Calculated properties

Within HSEsol, K3B6O10Br (R3m, No. 160) is found to have a lattice parameter a of 10.044 Å and a unit cell dimension c of 8.840 Å. Experimentally, it has a = 10.125, c = 8.869 Å (296 K, diffraction).

Within r2SCAN meta-GGA, Ta2CN (P3m1, No. 156) (-3% (0001) biaxial strain) is found to have a lattice parameter a of 3.154 Å, a unit cell dimension c of 6.041 Å, a mass density of 12.38 g cm⁻³, a mean nearest-neighbour distance of 2.032 Å, a min. N–1NN distance of 2.023 Å and a largest N–ligand distance in the first coordination shell of 2.089 Å.

Within PBE+D3, MnWO4 (manganese tungsten oxide) (P2/c, No. 13) (remark: D3 may have made this false) is found to have a lattice parameter a of 4.744 Å, a b lattice parameter of 5.749 Å, a unit cell dimension c of 4.993 Å and a β angle of 91.05 °. In the lab, it shows a = 4.83, b = 5.76, c = 4.998 Å (300 K, neutron powder diffraction, on the paper's own axes).

FeRh2Pt (I-4m2) was studied in r2SCAN meta-GGA, where its lattice parameter a equals 3.819 Å, its unit cell dimension c equals 7.629 Å, its mass density equals 13.63 g cm⁻³, its mean nearest-neighbour distance equals 2.699 Å and its closest atom–atom distance equals 2.699 Å.

Within r2SCAN meta-GGA, ZnAlBO4 (I-4) (at 4 GPa) is found to have a lattice parameter a of 4.468 Å, a unit cell dimension c of 6.917 Å, a mass density of 4.020 g cm⁻³, a mean nearest-neighbour distance of 1.581 Å, a min. B–1NN distance of 1.468 Å and a largest B–ligand distance in the first coordination shell of 1.468 Å.

Within PBE+U, CdI2-type vanadous chloride (P-3m1, No. 164) is found to have a lattice parameter a of 3.659 Å and a unit cell dimension c of 6.790 Å. Experiment gives it a = 3.601, c = 5.835 Å (CdI2 type).

Within PBE0, CsSbS2 (P2_1/c, No. 14) is found to have a lattice parameter a of 7.986 Å, a b lattice parameter of 9.974 Å, a unit cell dimension c of 7.049 Å and a β angle of 100.55 °. Experiment gives it a = 7.715, c = 7.059 Å (structure determination, on the paper's own axes).

Within r2SCAN meta-GGA, S substituting for I (S_I) in LiI (lithium iodide) (Fm-3m, No. 225) (1 in every 27 substituted) is found to have a lattice parameter a of 5.970 Å, a doped-site bond distance d_avg, averaged over the 6 nearest neighbours of 2.415 Å and a relative change in volume per atom of -1.317 %.

Sr substituting for K (Sr_K) in Fr2KAlCl6 (Fm-3m, No. 225) (1 in every 4 substituted) was studied in r2SCAN meta-GGA, where its lattice parameter a equals 10.73 Å, its doped-site bond distance d_avg, averaged over the 6 nearest neighbours equals 2.897 Å and its relative change in volume per atom equals 0.995 %.

Ga2TeSe (R3m, No. 160) (-1.5% (0001) biaxial strain) was studied in HSE06+D3, where its lattice parameter a equals 3.867 Å, its unit cell dimension c equals 25.91 Å, its mass density equals 5.137 g cm⁻³, its mean nearest-neighbour distance equals 2.500 Å, its min. Se–1NN distance equals 2.494 Å and its largest Se–ligand distance in the first coordination shell equals 2.494 Å.

Na2Bi2O2SSe (P4mm, No. 99) (-1.5% strain applied along the [001] axis) was studied in r2SCAN meta-GGA, where its lattice parameter a equals 4.053 Å, its unit cell dimension c equals 9.254 Å, its mass density equals 6.631 g cm⁻³, its mean nearest-neighbour distance equals 2.530 Å, its min. Na–1NN distance equals 2.685 Å and its largest Na–ligand distance in the first coordination shell equals 2.866 Å.

Ca5Ag3 (Fmmm, No. 69) was studied in r2SCAN meta-GGA, where its lattice parameter a equals 11.26 Å, its b lattice parameter equals 11.26 Å and its unit cell dimension c equals 14.98 Å.

BaPtTe (I4_1md, No. 109) was studied in r2SCAN meta-GGA, where its lattice parameter a equals 4.670 Å, its unit cell dimension c equals 16.06 Å, its mass density equals 8.722 g cm⁻³ and its mean nearest-neighbour distance equals 2.958 Å.

Within DFT (PBEsol), MgMnRh2 (P4/mmm) is found to have a lattice parameter a of 4.280 Å and a unit cell dimension c of 2.993 Å.

Within r2SCAN+rVV10, C14H24N2NiO15P4 (C2/c, No. 15) is found to have a lattice parameter a of 18.61 Å, a b lattice parameter of 17.38 Å, a unit cell dimension c of 7.194 Å, a mass density of 1.942 g cm⁻³, a mean nearest-neighbour distance of 1.171 Å and an interaxial angle β in the conventional cell of 109.2 °.

Within r2SCAN meta-GGA, VCr3 (Immm, No. 71) is found to have a lattice parameter a of 2.862 Å, a b lattice parameter of 4.043 Å, a unit cell dimension c of 8.104 Å, a mass density of 7.330 g cm⁻³ and a mean nearest-neighbour distance of 2.462 Å.

Within r2SCAN+D3(BJ), C4H20Cl6Ir2O6 (P-1, No. 2) (+0.8% (001) biaxial strain) is found to have a lattice parameter a of 7.156 Å, a b lattice parameter of 7.442 Å, a unit cell dimension c of 8.484 Å, a mass density of 3.015 g cm⁻³, a mean nearest-neighbour distance of 1.289 Å and a min. H–1NN distance of 0.978 Å. As measured, C4H20Cl6Ir2O6 (P-1) has a = 7.144, b = 7.488, c = 8.636 Å (single crystal, 100 K, single-crystal X-ray diffraction, on the paper's own axes).

TiAuB (P-3m1) was studied in r2SCAN meta-GGA, where its lattice parameter a equals 3.039 Å, its unit cell dimension c equals 9.807 Å, its mass density equals 10.83 g cm⁻³ and its mean nearest-neighbour distance equals 2.286 Å.

Within r2SCAN meta-GGA, FeCr2S4 (iron thiochromite) (C2/m, No. 12) (-0.8% (001) biaxial strain) is found to have a lattice parameter a of 11.57 Å, a b lattice parameter of 3.142 Å, a unit cell dimension c of 5.703 Å, a mass density of 5.106 g cm⁻³, a mean nearest-neighbour distance of 2.235 Å and a min. S–1NN distance of 2.214 Å. In the lab, FeCr2S4 (C2/m) shows a = 12.84, b = 3.44, c = 5.94 Å (X-ray diffraction, on the paper's own axes). In the lab, unstrained FeCr2S4 (Cr3S4 type, C2/m) shows a density of 4.19 g/cm³.

Nb3MoRu2 (P4/mmm, No. 123) was studied in r2SCAN meta-GGA, where its lattice parameter a equals 3.188 Å, its unit cell dimension c equals 9.505 Å, its mass density equals 9.915 g cm⁻³, its mean nearest-neighbour distance equals 2.731 Å and its closest atom–atom distance equals 2.726 Å.

Within DFT (PBEsol), Ru2PtGa3 (P4/mmm, No. 123) is found to have a lattice parameter a of 3.041 Å, a unit cell dimension c of 8.952 Å, a mass density of 12.17 g cm⁻³ and a mean nearest-neighbour distance of 2.584 Å.

Ba substituting for Sr (Ba_Sr) (8-fold site) in SrHfO3 (strontium hafnium oxide) (Cmcm, No. 63) (1 in every 8 substituted) was studied in r2SCAN meta-GGA, where its lattice parameter a equals 8.160 Å, its b lattice parameter equals 8.251 Å, its unit cell dimension c equals 8.197 Å, its doped-site bond distance d_avg, averaged over the 8 nearest neighbours equals 2.809 Å and its relative change in volume per atom equals 0.857 %.

Within r2SCAN meta-GGA, Y2B3C (Imm2, No. 44) is found to have a lattice parameter a of 3.167 Å, a b lattice parameter of 7.840 Å, a unit cell dimension c of 5.485 Å, a mass density of 5.420 g cm⁻³ and a mean nearest-neighbour distance of 2.088 Å.

Within revPBE, Cd12Ge17B8O58 (P-4, No. 81) is found to have a lattice parameter a of 15.285 Å and a unit cell dimension c of 4.812 Å. As measured, Cd12Ge17B8O58 (P-4) has a = 14.928, c = 4.697 Å (293 K, diffraction).

BaPtIn5 (P4/mmm, No. 123) was studied in DFT (PBEsol), where its lattice parameter a equals 4.784 Å, its unit cell dimension c equals 7.779 Å, its mass density equals 8.454 g cm⁻³ and its mean nearest-neighbour distance equals 2.981 Å.

TiZrBi (I4/mmm, No. 139) was studied in r2SCAN meta-GGA, where its lattice parameter a equals 4.200 Å, its unit cell dimension c equals 15.19 Å, its mass density equals 8.628 g cm⁻³, its mean nearest-neighbour distance equals 2.900 Å and its Bi–neighbour distance averaged over the 9 closest atoms equals 3.024 Å.

Within r2SCAN meta-GGA, AuAgIn2 (Pm, No. 6) is found to have a lattice parameter a of 3.589 Å, a b lattice parameter of 4.389 Å, a unit cell dimension c of 5.633 Å, a mass density of 10.55 g cm⁻³, a mean nearest-neighbour distance of 2.829 Å and an interaxial angle β in the conventional cell of 108.5 °.

Li (elemental lithium) (Im-3m, No. 229) was studied in BEEF-vdW, where its lattice parameter a equals 3.401 Å. Experimentally, Li (Im-3m) has a = 3.509 Å (cI2, 298 K).

Within DFT (PBEsol), Fe7Pd9 (I4/mmm, No. 139) (remark: not the ground state) is found to have a lattice parameter a of 7.729 Å, a unit cell dimension c of 7.190 Å, a mass density of 10.43 g cm⁻³, a mean nearest-neighbour distance of 2.595 Å, a min. Pd–1NN distance of 2.575 Å and a largest Pd–ligand distance in the first coordination shell of 2.766 Å.

HfSiC2 (P3m1) (+1% uniaxial strain along [0001]) was studied in r2SCAN meta-GGA, where its lattice parameter a equals 3.354 Å, its unit cell dimension c equals 5.392 Å, its mass density equals 7.287 g cm⁻³, its mean nearest-neighbour distance equals 1.950 Å, its min. Hf–1NN distance equals 2.080 Å and its largest Hf–ligand distance in the first coordination shell equals 2.240 Å.

LiSrAl3N4 (strontium lithium aluminum nitride) (P-1, No. 2) was studied in MS2, where its lattice parameter a equals 5.824 Å, its b lattice parameter equals 7.455 Å, its unit cell dimension c equals 9.900 Å, its lattice angle α equals 83.55 °, its β angle equals 76.80 ° and its lattice angle γ equals 79.57 °.

Y substituting for Lu (Y_Lu) in Ba2LuWO6 (Fm-3m, No. 225) (1 in every 4 substituted) was studied in r2SCAN meta-GGA, where its lattice parameter a equals 8.344 Å, its doped-site bond distance d_avg, averaged over the 6 nearest neighbours equals 2.222 Å and its relative change in volume per atom equals 0.694 %.